Simulation summary

| Formula | Symmetry | Case | experiment | Method | Remark | Result |
|---|---|---|---|---|---|---|
| AgCdAsS$_4$ | I$\bar{4}$ | - | - | r2SCAN | - | frequency of the lowest Γ-point optical mode (negative values denote imaginary frequencies) 47.27 cm-1; average high-frequency dielectric constant 6.472; static refractive index n(0) averaged over directions 2.544 |
| Rb$_5$I$_4$Br | I4/mmm | - | - | r2SCAN+rVV10 | - | m$_e$* (DOS) 0.36 m0; 300 K effective density of conduction-band states N$_C$ 5.5e+18 per cm³; splitting between the lowest and second-lowest conduction bands 0.53 eV; effective mass of a hole (m*$_h$) 2.6 m0; valence-band density-of-states effective mass 3.9 m0; effective density of states in the valence band at 300 K 2e+20 per cm³ |
| Ta2Fe6B | I4/mmm | - | - | r2SCAN | - | ρλ along the worst axis 19.6 ×10⁻¹⁶ Ω m² |
| HgPbP$_{14}$ | Pnma | - | - | r2SCAN | - | energy above the ground-state hull 0.0 meV atom⁻¹; E$_{coh}$ 3.23 eV atom⁻¹; theoretical density 3.88 g/cc; formation energy with SOC -0.054 eV atom⁻¹ |
| Sc3Pd5Ag | P63/mcm | - | - | r2SCAN | - | Sc–Pd nearest-neighbor distance 2.61 angstrom; shortest Ag–Ag distance 2.76 angstrom; shortest Pd–Pd distance 2.76 angstrom |
| YHf$_2$N$_3$ | I4/mmm | - | - | r2SCAN | - | theoretical density 10.91 g/cc; mean nearest-neighbor separation 2.244 angstrom; cell parameter a 3.278 angstrom; unit-cell parameter c 13.82 angstrom; Hf-site bond length averaged over the 6 nearest neighbours 2.298 angstrom |
| Ba$_3$Ni$_2$Ga$_9$ | Immm | - | - | r2SCAN | - | ε$_2$^inter(0.5 eV) 47; ε$_2$^inter(0.75 eV) 38; ε$_2$^inter(1 eV) 34; ε$_2$^inter(1.25 eV) 31; ε$_2$^inter(1.5 eV) 29; ε$_2$^inter(2 eV) 21 |
| HgCd(SCN)$_4$ | I$\bar{4}$ | - | highest zone-centre phonon 2120 cm⁻¹ (FTIR absorption) | r2SCAN | without LO-TO splitting | maximum zone-center phonon frequency (no LO-TO splitting) 2202 cm-1 |
| Zr$_3$Ti$_3$MgSe$_2$ | P$\bar{6}$2m | - | - | r2SCAN | - | cell volume per atom 18.4 Å3/atom |
| Y$_3$RhPt | P2$_1$/c | - | - | r2SCAN | - | Y 4d PDOS per atom integrated over occupied states 1.9; mean energy of the filled yttrium 4d states measured from the Fermi level -2.21 eV; Rh 4d PDOS per atom integrated over occupied states 8.5; mean energy of the filled rhodium 4d states measured from the Fermi level -2.56 eV; Pt 5d PDOS per atom integrated over occupied states 9.0; mean energy of the filled platinum 5d states measured from the Fermi level -3.64 eV |
| BaCaCu$_2$Ga$_2$ | P$\bar{3}$m1 | - | - | r2SCAN | - | ε′(633 nm) -7.8; imaginary relative permittivity (2nk) at 633 nm 12 |
| Cs$_2$RbBiF$_6$ | Fm$\bar{3}$m | electron transport | - | HSE06+SOC | The electrons are so heavy that they may hop rather than move in bands, which the calculation assumes | peak τ-scaled power factor σS²/τ at 300 K 16 ×10¹⁰ W/(m K² s); peak τ-scaled power factor σS²/τ at 600 K 16 ×10¹⁰ W/(m K² s); peak τ-scaled power factor σS²/τ at 900 K 13 ×10¹⁰ W/(m K² s) |
| β-LiVO(AsO$_4$) | - | - | - | r2SCAN+U | - | mean Li Bader volume 3.1 Å³; mean V Bader volume 7.2 Å³; mean As Bader volume 7.6 Å³; mean O Bader volume 14.6 Å³ |
| C$_{20}$H$_{26}$O$_{16}$Zn$_2$ | P$\bar{1}$ | holes in the valence band | - | r2SCAN+SOC | The holes are so heavy that they may hop rather than move in bands, which the calculation assumes | peak τ-scaled power factor σS²/τ at 300 K 6.0 ×10¹⁰ W/(m K² s); peak τ-scaled power factor σS²/τ at 600 K 6.1 ×10¹⁰ W/(m K² s); peak τ-scaled power factor σS²/τ at 900 K 5.4 ×10¹⁰ W/(m K² s) |
| C$_6$H$_4$Br$_2$O$_2$S | Pc | under biaxial strain of -2% in the (001) plane | - | rVV10 | - | energy relative to the unstrained structure 0.866 meV atom⁻¹; mean in-plane stress (negative in compression) -0.555 GPa |
| NpSeF | P$\bar{6}$m2 | - | - | r2SCAN | - | modulus of the Np atomic spin moment with SO coupling 3.30 Bohr magnetons |
| C-type Sc$_2$O$_3$ | - | Si at an interstitial site | - | r2SCAN with HSE06 band edges | - | (-1/-2) double acceptor level above the valence band 5.00 eV; (-1/-2) double acceptor level below the conduction band 0.69 eV |
| Hg$_3$BeS$_4$(0 0 1) slab | I$\bar{4}$2m | a half-occupied layer of Hg termination above 2 S, from the bulk band edges | - | HSE06 | - | E$_{vac}$ − E$_{CBM}$ 4.57 eV |
| BiScO$_3$ | R3c | - | - | r2SCAN | - | per-axis rms displacement of Bi atoms from equilibrium at 298 K 0.086 angstrom; per-axis rms displacement of Sc atoms from equilibrium at 298 K 0.074 angstrom; per-axis rms displacement of O atoms from equilibrium at 298 K 0.092 angstrom |
| PbSnTe2 | P-1 | - | Pb0.50Sn0.50Te (alloy): hole mass 0.385 m_e (4.5e+20 carriers per cm³, 77 K, electric susceptibility mass, p-type, infrared reflectivity) | LDA | doubtful: the gap is so narrow that the bands may be inverted | harmonic mean of the directional hole effective masses 0.118 m0 |
| YBi2MnO6 | P1 | - | - | r2SCAN+U | - | m$_e$* 2.30 m0 |
| PuB$_{12}$ | Fm$\bar{3}$m | - | - | r2SCAN | - | modulus of the Pu atomic spin moment with SO coupling 4.07 Bohr magnetons |
| MgZrRuRh | P4mm | - | - | PBEsol | - | density of states within about 0.2 eV of the Fermi energy 0.423 states/eV per atom; average electron speed at the Fermi level 5.338 10⁵ m/s; Hill shear modulus 71.64 GPa; Hill-averaged Young's modulus 186.1 GPa; elastic tensor component C$_{11}$ 272.2 GPa; elastic tensor component C$_{12}$ 114.7 GPa |
| K2Zn5P4 | Cmcm | - | - | r2SCAN | - | energy above the ground-state hull 0.0 meV atom⁻¹; E$_{coh}$ 2.51 eV atom⁻¹; theoretical density 4.10 g/cc |